Computed values

Mg2MnSnO6 (space group C2/m) was studied in r²SCAN+U+rVV10, where its maximum local moment m_max equals 2.63 μB, its saturation magnetization equals 0.00 T and its energy by which FM order is favored over the best competing order equals -2 meV per magnetic atom.
Within r²SCAN+U+rVV10, Ba16HgMn7I48 (space group P-1) (remark: the magnetic order is undecided) is found to have a maximum local moment m_max of 4.61 μB, a saturation magnetization of 0.02 T and an energy by which FM order is favored over the best competing order of -1 meV per magnetic atom.
Within DFT-r2SCAN, AmN (space group Fm-3m) is found to have a maximum local moment m_max of 5.60 μB, a saturation magnetization of 2.23 T, an absolute spin polarisation at the Fermi level of 100 % and an energy by which FM order is favored over the best competing order of 225 meV per magnetic atom.
NaCe(SO4)2·H2O (space group P3_2) was studied in r²SCAN+U (remark: the magnetic order is undecided), where its maximum local moment m_max equals 0.95 μB, its saturation magnetization equals 0.06 T and its energy by which FM order is favored over the best competing order equals 0.0 meV per magnetic atom.
As measured, CeCu2Ge2 (I4/mmm) has an ordered moment of 0.77 μB (polycrystal, for Ce, 1.5 K, neutron powder diffraction). Within DFT-r2SCAN, CeCu2Ge2 (space group I4/mmm) (remark: the magnetic order is undecided) is found to have a maximum local moment m_max of 0.89 μB, a saturation magnetization of 0.00 T and an absolute spin polarisation at the Fermi level of 0.00 %.
Mn3Co4Al (space group I4/mmm) was studied in DFT-r2SCAN, where its maximum local moment m_max equals 3.01 μB, its saturation magnetization equals 1.54 T, its absolute spin polarisation at the Fermi level equals 90 % and its energy by which FM order is favored over the best competing order equals 97 meV per magnetic atom.
Within r²SCAN+U, LaCo2F7 (space group Pnma) is found to have a maximum local moment m_max of 2.63 μB, a saturation magnetization of 0.00 T and an energy by which FM order is favored over the best competing order of -9 meV per magnetic atom.
CrGe3 (space group Pmma) was studied in DFT-r2SCAN (remark: the magnetic order is undecided), where its maximum local moment m_max equals 2.18 μB, its saturation magnetization equals 0.00 T, its absolute spin polarisation at the Fermi level equals 0.00 % and its energy by which FM order is favored over the best competing order equals -5 meV per magnetic atom.
Within DFT-r2SCAN, MnFe3CoAs4 (space group Cm) (remark: the magnetic order is undecided) is found to have a maximum local moment m_max of 3.30 μB, a saturation magnetization of 0.00 T, an absolute spin polarisation at the Fermi level of 0.00 % and an energy by which FM order is favored over the best competing order of -1 meV per magnetic atom.
Within r²SCAN+U, K3Mn2HfO6 (space group C2) (remark: the magnetic order is undecided) is found to have a maximum local moment m_max of 4.25 μB, a saturation magnetization of 0.64 T and an energy by which FM order is favored over the best competing order of 0.0 meV per magnetic atom.
Measurements on FeAl (Pm-3m) find an ordered moment of 0 μB (for Fe). FeAl (space group P4/mmm) was studied in r²SCAN+rVV10, where its maximum local moment m_max equals 2.23 μB, its saturation magnetization equals 0.00 T, its absolute spin polarisation at the Fermi level equals 0.00 % and its energy by which FM order is favored over the best competing order equals -165.5 meV per magnetic atom.
Sc5O2 (space group C2/c) was studied in DFT-r2SCAN, where its maximum local moment m_max equals 0.27 μB, its saturation magnetization equals 0.00 T and its absolute spin polarisation at the Fermi level equals 0.00 %.
Ba4ZnScOsMoO12 (space group P6_3mc) was studied in r²SCAN+U+rVV10, where its maximum local moment m_max equals 1.28 μB, its saturation magnetization equals 0.00 T and its energy by which FM order is favored over the best competing order equals -16 meV per magnetic atom.
Mg3Ni2O6 (space group C2/m) was studied in DFT-r2SCAN, where its maximum local moment m_max equals 0.87 μB, its saturation magnetization equals 0.00 T and its energy by which FM order is favored over the best competing order equals -4 meV per magnetic atom.
Within r²SCAN+U, Cu8ZnCoTa6O24 (space group R-3) is found to have a maximum local moment m_max of 2.67 μB, a saturation magnetization of 0.00 T and an energy by which FM order is favored over the best competing order of -5 meV per magnetic atom.
CrZr3S6 (space group R-3) was studied in DFT-r2SCAN, where its maximum local moment m_max equals 3.39 μB, its saturation magnetization equals 0.00 T, its absolute spin polarisation at the Fermi level equals 0.00 % and its energy by which FM order is favored over the best competing order equals -63 meV per magnetic atom.